Computed values

Within r²SCAN, triclinic AuInTe2 [No. 1] (remark: doubtful) is found to have an average high-frequency dielectric constant of 9.882 and a direction-averaged n(0) of 3.143. Measurements on AuInTe2 (chalcopyrite, I-42d) find a refractive index of 3.3 (film, at 650 nm).
α-phosphorus sesquisulfide was studied in r2SCAN-L, where its calculated lowest direct bandgap equals 2.67 eV.
Within r2SCAN + spin-orbit coupling, tetragonal CoZn3 [No. 139] is found to have a cobalt orbital moment m_orb for S ∥ c of 0.058 μ_B and an orbital magnetic moment of cobalt with spins along the a axis of 0.054 μ_B.
Within r²SCAN, a-Si0.42B0.37Al0.21O0.73N0.65 (remark: a learned potential made the glass) is found to have a static relative permittivity εr of 6.026.
hexagonal URhAl [No. 189] (uniaxially strained by +2.25% along [0001]) was studied in HSE06, where its magnetization M equals 0.76 μB per atom. Measurements on URhAl (P-62m) find a net moment of 0.35 μB/atom (at 2 K, by magnetometry, on a single crystal).
Within LDA, tetragonal RbMgTlF4 [No. 107] is found to have an average high-frequency dielectric constant of 2.775, a direction-averaged n(0) of 1.666 and a birefringence Δn (ne − no) of -0.060.
PtSeTe [C2/m] (+0.75% shear strain between [010] and [001]) was studied in HSE06+D3(BJ), where its DOS near EF (about ±0.2 eV) equals 0.269 states/eV per atom, its strain energy equals 0.266 meV/atom and its shear stress equals 0.529 GPa.
Within r²SCAN, monoclinic Sr2InF7 [No. 14] is found to have a C11 of 89.6 GPa, a C12 of 54.1 GPa, a C13 of 51.7 GPa, a C22 of 133 GPa, a C23 of 59.4 GPa and a C33 of 131 GPa.